| formula | symmetry | theory | remark | result | measured |
|---|---|---|---|---|---|
| Li2BaBe4O6 | P4/ncc, No. 130 | DFT (r2SCAN) | - | highest phonon frequency ω_max 999 cm⁻¹; highest LO phonon frequency at Γ 999 cm⁻¹; mean phonon frequency 493 cm⁻¹; T_D derived from the average phonon frequency 946 K; widest gap in the phonon density of states 6 cm⁻¹; zero-point energy 91.7 meV atom⁻¹ | - |
| ScSeS | P-1 | DFT (r2SCAN) | - | highest phonon frequency ω_max 360 cm⁻¹; highest LO phonon frequency at Γ 358 cm⁻¹; mean phonon frequency 189 cm⁻¹; T_D derived from the average phonon frequency 362 K; widest gap in the phonon density of states 0 cm⁻¹; zero-point energy 35.1 meV atom⁻¹ | - |
| BaCa2Zr2O7 | Imm2, No. 44 | DFT (r2SCAN) | - | highest phonon frequency ω_max 794 cm⁻¹; highest LO phonon frequency at Γ 794 cm⁻¹; mean phonon frequency 305 cm⁻¹; T_D derived from the average phonon frequency 585 K; widest gap in the phonon density of states 67 cm⁻¹; zero-point energy 56.7 meV atom⁻¹ | - |
| Ag2CdSnSe2S2 | Fmm2, No. 42 | r2SCAN+rVV10 | - | highest phonon frequency ω_max 339 cm⁻¹; highest LO phonon frequency at Γ 337 cm⁻¹; mean phonon frequency 145 cm⁻¹; T_D derived from the average phonon frequency 278 K; widest gap in the phonon density of states 47 cm⁻¹; zero-point energy 27.0 meV atom⁻¹ | - |
| hexagonal TaSi2 | - | DFT (r2SCAN) | - | highest phonon frequency ω_max 417 cm⁻¹; mean phonon frequency 261 cm⁻¹; T_D derived from the average phonon frequency 501 K; zero-point energy 48.5 meV atom⁻¹; constant-volume specific heat capacity at 298 K 0.274 J/(g K) | Debye temperature 552 K (from elastic constants by resonant ultrasound spectroscopy) |
| TlHgO | C2/m | r2SCAN+rVV10 | - | highest phonon frequency ω_max 581 cm⁻¹; highest LO phonon frequency at Γ 580 cm⁻¹ | - |
| Cr2ZrTaO8 | Cmmm, No. 65 | r2SCAN+U | has imaginary modes; may be too low, without LO-TO splitting | highest phonon frequency ω_max 816 cm⁻¹ | - |
| Be2TeSe | I-42d, No. 122 | DFT (r2SCAN) | - | highest phonon frequency ω_max 569 cm⁻¹; mean phonon frequency 300 cm⁻¹; T_D derived from the average phonon frequency 575 K; widest gap in the phonon density of states 222 cm⁻¹; zero-point energy 55.7 meV atom⁻¹; constant-volume specific heat capacity at 298 K 0.362 J/(g K) | - |